Calculated properties

At the r2SCAN meta-GGA level, RbCdIn₂P₃ (P4₂/mmc) shows a theoretical E_gap of 0.5 eV.
According to DFT-LDA, Pb₃ZrRu₂O₉ (Cmmm) has a theoretical E_gap of 0.0 eV.
Experimentally, Cs2PtCl6 (Fm-3m) has an optical gap of 2.16 eV (powder). According to GW (G0W0 from PBE), vacancy-ordered double perovskite cesium hexachloroplatinate has a theoretical E_gap of 4.4 eV.
At the r2SCAN meta-GGA level, In2NP (P-4m2) shows a theoretical E_gap of 0.0 eV.
According to r2SCAN+rVV10, TeSe₂ (P-3m1) has a theoretical E_gap of 0.1 eV.
According to vdW-DF-cx, AuBr (Cmme) has a theoretical E_gap of 1.2 eV.
When unstrained InP (zinc blende, F-43m) is measured, the band gap is 1.34 eV (300 K). At the PBE+D3 level, zinc-blende InP (F-43m) (-2.25% uniaxial strain along [001], other dimensions held) shows a theoretical E_gap of 0.7 eV.
According to DFT (PBEsol), LuYAu₂ (Fm-3m) has a theoretical E_gap of 0.0 eV.
At the HSE06 hybrid DFT level, NaTiON (Pmmn) shows a theoretical E_gap of 1.5 eV.
At the r2SCAN+rVV10 level, SrPbU₂O₈ (R-3m) shows a theoretical E_gap of 1.9 eV.
At the HSE06@PBE level, Ba₂PI (R-3m) shows a theoretical E_gap of 1.9 eV.
Experimentally, unstrained Ti3Al (P63/mmc) has a band gap of 0 eV (metallic, no gap). At the rev-vdW-DF2 level, D019 trititanium aluminide (at the lattice parameters of Ti₃Sn) shows a theoretical E_gap of 0.0 eV.